Simulation summary

compound, symmetry, case, experimental value, theory, atomic volume [Å³/atom]
fluorite-type LaH₂, -, +2% biaxial strain in the (001) plane, unstrained LaH2 (Fm-3m): volume = 15.09 Å³/atom (diffraction), SevenNet-0 (machine-learned potential), 15.2
zirconium tin sulfide ZrSnS₄, P2/m, -, -, HSE06+D3, 21.7